{"formula": "monoclinic BeHg₂Te₃", "sg": "Cc, no. 9", "xc": "r²SCAN+rVV10", "total magnetic moment per atom [Bohr magnetons per atom]": 0.0}
{"formula": "tetragonal ordered Zr₀.₅Ti₀.₅PtSi", "sg": "P-4m2, no. 115", "xc": "PBEsol", "atomic volume [Å3/atom]": 18}
{"formula": "cubic FeNbLiGe", "sg": "F-43m, no. 216", "xc": "r²SCAN", "m_e* (DOS) [mₑ]": 0.85, "effective density of states in the conduction band at 300 K [per cm³]": 2e+19, "gap to the next-higher conduction band [eV]": 0.52, "effective hole mass [mₑ]": 0.89, "density of states effective mass of holes [mₑ]": 3.7, "N_V (300 K) [per cm³]": 1.8e+20}
{"formula": "Zr3RhAu2Al3", "sg": "P-62m", "xc": "r²SCAN", "lightness (L*)": 75, "redness (a*)": 3, "CIELAB b* (+ yellow, − blue)": -2, "C*_ab": 3}
{"formula": "BaNi2Al", "sg": "Cmme", "xc": "r²SCAN", "atomic volume [Å3/atom]": 24}
{"formula": "Hf2Ti3VN6", "sg": "P-3m1", "xc": "BEEF-vdW", "formation energy [eV atom⁻¹]": -1.5}
{"formula": "hexagonal ScRbO₂", "sg": "P6₃/mmc, no. 194", "case": "uniaxial [1-100] strain of +1%", "xc": "MS0", "atomic volume [Å3/atom]": 15, "experimental value": "unstrained ScRbO2 (P63/mmc): volume = 14.63 Å³/atom (diffraction)"}
{"formula": "trigonal Th₂CsSb₃", "sg": "P-3m1, no. 164", "xc": "r²SCAN+rVV10", "crystal density [g/cc]": 6.89, "decomposition energy (negative if stable) [meV atom⁻¹]": 49, "cohesion energy [eV atom⁻¹]": 4.59}